* F6KTl3 [P21/c]: DFT (r2SCAN) electrons per atom (filled shells, F 2p) 5.6, band centre from the valence band top (filled shells, F 2p) -2.31 eV
* La2PtS [R-3m], in the unit cell of La2PtSe: DFT (LDA) density of states within about 0.2 eV of the Fermi level 0.690 states/eV per atom, mean Fermi velocity 2.679 10⁵ m/s
* Li2Zr(PO4)2 [P-3]: DFT (r2SCAN) electron mass (in the ab plane) 5.8 m_e
* ordered Hg0.5Mg0.5Se [R3m], in the unit cell of HgMgS2: DFT (r2SCAN) (remark: without LO-TO splitting) top optical phonon 347 cm⁻¹
* Cl7Cu2Rb3 [Ccce]: r2SCAN+rVV10 shifted to the HSE06 gap calculated onset above band gap 0.06 eV, onset of direct absorption at 10 per μm 2.75 eV, direct absorption at 589 nm 0.00 per μm, efficiency of an ideal solar cell 0.5 μm thick by direct absorption 12.7 %
* Cd2F7Na2 [Cmmm]: DFT (r2SCAN) states at the Fermi level per eV per atom of its element (Cd 4d) 0.51, states at the Fermi level per eV per atom of its element (F 2p) 0.90
* CuF2MoO3 [P21/m], 300 K: DFT (r2SCAN) frequency below which heat is carried (50%) 89 cm-1, frequency below which heat is carried (90%) 604 cm-1
* beta-NOTa, Hf incorporated on the Ta sublattice (HfTa), 1 of 8 replaced: hybrid DFT (HSE06) calculated widest gap near the Fermi level 2.829 eV, calculated gap between filled and empty levels 0.000 eV [experimental value: undoped NOTa (P21/c): band gap 2.4 eV (powder, diffuse reflectance)]